Formula; Space group; System; Functional; Remark; Result; measured
wurtzite beryllium oxide; -; +1.8% [112̄0]/[0001] shear strain; r2SCAN; -; "lowest Γ-point phonon frequency excluding acoustic modes (imaginary reported as negative) 338.0 cm-1; average lattice thermal conductivity at 300 K 343.7 W/(m·K); phonon thermal conductivity perpendicular to the c-axis at 300 K 344.8 W/(m·K); lattice thermal conductivity in the c direction at 300 K 341.5 W/(m·K); mean phonon thermal conductivity κph at 300 K, excluding phonon-isotope scattering 351.5 W/(m·K)"; "unstrained BeO (P63mc): thermal conductivity 210 W/(m K) (300 K), thermal conductivity 370 W/(m K) (300 K); unstrained BeO (bromellite, P63mc): thermal conductivity 370 W/(m K) (in the basal plane)"
Tl2SeO3; C2/m; -; r2SCAN+rVV10; -; "in-plane effective electron mass m*e,∥ 0.52 m₀; electron DOS effective mass 0.99 m₀; Nc at 300 K 2.5e+19 cm⁻³; splitting between the lowest and second-lowest conduction bands 0.17 eV; mh 1.5 m₀; hole effective mass parallel to the layers 1.3 m₀"; -
Al11 La3; No. 71; -; r2SCAN; -; "first-neighbor distance r(Al–Al) 2.66 Å; nearest-neighbour La–Al distance 3.24 Å"; -
R3̄ calcium stannate (0001) covered by P6₃/mmc lithium niobite (0001); -; -; r2SCAN+rVV10 with HSE06 band edges; -; "ΔEv (LiNbO₂ relative to CaSnO₃) 4.91 eV; ΔEc (LiNbO₂ relative to CaSnO₃) 2.47 eV"; -
Au1 Ga1 Sn1 Zr1; No. 47; -; r2SCAN; -; "plasma energy ħω_p 5.28 eV; root-mean-square Fermi velocity 7.40 ×10⁵ m/s; ρλ 14.2 ×10⁻¹⁶ Ω m²; minimum plasma frequency 4.58 eV; ħω_p (max) 6.15 eV; best-axis ρλ 10.8 ×10⁻¹⁶ Ω m²"; -
In1 O1 Rb3 S2; No. 12; -; r2SCAN+rVV10; -; "electric field gradient (EFG) Vzz at indium nuclei 10.0 ×10²¹ V/m²; η of the EFG at In 0.56; magnitude of the In quadrupole coupling constant 187 MHz; max. NQR freq. (In) 30.4 MHz; electric field gradient (EFG) Vzz at oxygen nuclei -5.30 ×10²¹ V/m²; η of the EFG at O 1"; -
Ag2 Ba1 Ca1 Zn2; No. 164; -; r2SCAN; -; formation energy per atom -0.27 eV per atom; -
vertical PtSeTe/MoTeS heterostructure of monolayers; -; -; r2SCAN+rVV10 with HSE06 band edges; "unreliable, as it has next to no gap; this method failed a lab check: barrier for holes"; ΔEv (MoTeS relative to PtSeTe) -1.204 eV; -
BiInSn2Te5; Cmc21; -; r2SCAN+rVV10 shifted to the HSE06 gap; -; "refractive index along the a axis at 589 nm 5.59; index of refraction for b-polarized light (589 nm) 5.64; c-axis refractive index at 589 nm 5.16"; -
orthorhombic perovskite praseodymium indate; -; 300 K; r2SCAN; -; "a-axis lattice thermal conductivity 4.0 W/(m·K); b-axis lattice thermal conductivity 3.6 W/(m·K); κL,c 4.0 W/(m·K)"; -
junction between cadmium sulfide and CdS₁₋ₓSeₓ (x = 0.25) grown on InP(001); -; -; HSE06 with spin–orbit coupling; -; "ΔEc (CdS₀.₇₅Se₀.₂₅ relative to CdS) -0.033 eV; ΔEv (CdS relative to CdS₀.₇₅Se₀.₂₅) -0.211 eV; calculated energy gap of CdS 2.092 eV; calculated energy gap of CdS₀.₇₅Se₀.₂₅ 1.848 eV"; -
RbYP4O12; P21/c; -; r2SCAN; -; "electron effective mass me* at 13° from the (001) normal 0.54 m₀; effective mass of electrons along the crystallographic b axis 0.56 m₀; me* at 13° from a 0.58 m₀"; -
Er4 O24 Rb1 Ta2 Tl1 W4; No. 4; -; PBE0, of the electrons alone, at long wavelengths; -; "birefringence δ 0.014; refractive index n 1.632"; -
B2 Nb1 Ti1; No. 38; -; r2SCAN; -; "magnitude of the Nb quadrupole coupling constant 30.9 MHz; max. NQR freq. (Nb) 4.91 MHz"; -
Pnma strontium hafnate (001)/I4̄2d copper gallium diselenide (110) interface; -; -; r2SCAN+rVV10; -; "work of separation 1.06 J/m2; minimum interfacial distance 1.87 Å; dipole potential step across the interface -1.00 eV"; -
Ru3 Zr5; No. 123; uniaxial strain ∥ [110]: -2.25%; PBEsol; -; volume per atom 17.9 Å³ per atom; -
Ag2 Cd1 S2 Se2 Sn1; No. 5; point defect Ru_{Sn}; r2SCAN+rVV10, against HSE06's band edges; -; "defect donor level below the conduction band edge 0.43 eV; depth of the defect's deepest level from the nearer band edge 0.43 eV; peak emission energy Eem of the defect 0.47 eV; classical capture barrier 0.46 eV"; -
HfTi3O8; Immm; +1.6% uniaxial strain along [100]; BLYP; -; reciprocal of the direction-averaged inverse hole effective mass 2.177 m₀; -
Pd1 Se1 Sr2; No. 166; -; B1WC; -; calculated minimum direct band gap 1.220 eV; -
ordered Ga₀.₅Al₀.₅Br₂; No. 52; -; r2SCAN+rVV10; -; "E_above_hull 5 meV per atom; E_coh per atom 3.15 eV per atom; crystallographic density Dx 3.76 g/cm^3"; -
Ca2 Cu3 O5; No. 65; 300 K; r2SCAN; -; "a-axis lattice thermal conductivity 8.5 W/(m·K); b-axis lattice thermal conductivity 6.3 W/(m·K); κL,c 5.0 W/(m·K)"; -
SrSn2S3; I4/mmm; -; PET-OMAD-S (machine-learned potential); -; lowest Γ-point phonon frequency excluding acoustic modes (imaginary reported as negative) -55.21 cm-1; -
C₁₄H₁₀Br₄FeS₉; No. 2; at 2 GPa; rVV10; -; "distance from iron to the furthest atom in its first coordination sphere 2.353 Å; relative volume change -9.244 %"; -
ordered Cd₀.₂₅Zn₀.₇₅Se; No. 115; point defect Zn_{Cd}, growth conditions giving the lowest defect formation energy; r2SCAN+rVV10 with HSE06 band edges; -; formation energy with the Fermi level at midgap -0.02 eV; -